## BeAl2SiN4 (I-42m)
r2SCAN results
remark: without LO-TO splitting
ω_max(Γ): 821 cm^-1

## orthorhombic MoB, +1.6% biaxial strain in the (001) plane, other dimensions held
r2SCAN results
remark: without LO-TO splitting
ω_max(Γ): 685 cm^-1

## monoclinic In3GaP3As (Cm), +1.2% biaxial strain in the (001) plane
PET-MAD-S 1.6 (machine-learned potential) results
remark: without LO-TO splitting
ω_max(Γ): 337 cm^-1

## orthorhombic Hf2MnVPt4 (Cmmm)
HSE06 results
remark: without LO-TO splitting
ω_max(Γ): 236 cm^-1

## stannite Cu2MnSnSe4
r2SCAN results
remark: without LO-TO splitting
ω_max(Γ): 225 cm^-1

## trigonal Pb2SnSSe2 (P-3m1)
vdW-DF2 results
remark: without LO-TO splitting
ω_max(Γ): 193 cm^-1

## rhombohedral ZnLaAg2 (R-3m), on the lattice of MgLaAg2
r2SCAN results
remark: without LO-TO splitting
ω_max(Γ): 131 cm^-1

## PbS (P21/m)
r2SCAN results
remark: without LO-TO splitting
ω_max(Γ): 263 cm^-1
experimental value: PbS (Fm-3m): highest zone-centre phonon 65 cm⁻¹ (at 300 K)

## Cu2ZnSiS3Te (Cm)
PET-OMat-S (machine-learned potential) results
remark: without LO-TO splitting
ω_max(Γ): 458 cm^-1

## tetragonal Ni2B (I4/mcm), -1.2% uniaxial strain along [001]
r2SCAN results
remark: without LO-TO splitting
ω_max(Γ): 497 cm^-1

## monoclinic Au2Ga2Se3S (C2)
r2SCAN results
remark: without LO-TO splitting
ω_max(Γ): 338 cm^-1

## tetragonal UCoGa5 (P4/mmm), +1% uniaxial strain along [001]
r2SCAN results
remark: without LO-TO splitting
ω_max(Γ): 261 cm^-1

## tetragonal TiSn2O6 (P42/mnm)
r2SCAN results
remark: without LO-TO splitting
ω_max(Γ): 774 cm^-1

## tetragonal BaO2, +1.2% shear strain between [001] and [110]
PBEsol results
remark: without LO-TO splitting
ω_max(Γ): 917 cm^-1
experimental value: unstrained BaO2 (I4/mmm): highest zone-centre phonon 843 cm⁻¹ (powder, Raman)

## monoclinic Na2AgAuS2 (C2/m)
r2SCANh results
remark: without LO-TO splitting
ω_max(Γ): 325 cm^-1

## tetragonal Zr2HgAl (I4/mmm)
PET-OMat-S (machine-learned potential) results
remark: without LO-TO splitting
ω_max(Γ): 257 cm^-1

## trigonal MoHgInF6 (P312), on the lattice of MoZnInF6
r2SCAN results
remark: without LO-TO splitting
ω_max(Γ): 474 cm^-1

## monoclinic Cd2Zn2Se3Te (Pm), +4.5% shear strain between [001] and [010]
HSE06 results
remark: without LO-TO splitting
ω_max(Γ): 204 cm^-1

## triclinic AgOF (P-1)
r2SCAN results
remark: without LO-TO splitting
ω_max(Γ): 1410 cm^-1

## tetragonal BaAg2Ge2 (I4/mmm)
PET-OMAD-S (machine-learned potential) results
remark: without LO-TO splitting
ω_max(Γ): 196 cm^-1

## InGa3N4 (P3m1)
r2SCAN results
remark: without LO-TO splitting
ω_max(Γ): 725 cm^-1

## L12 NbZn3 (Pm-3m)
r2SCAN results
remark: without LO-TO splitting
ω_max(Γ): 249 cm^-1

## AgAuCl2 (R-3m)
HSEsol results
remark: without LO-TO splitting
ω_max(Γ): 349 cm^-1

## trigonal Pb4HgZnTe6 (P3m1)
HSE06 results
remark: without LO-TO splitting
ω_max(Γ): 162 cm^-1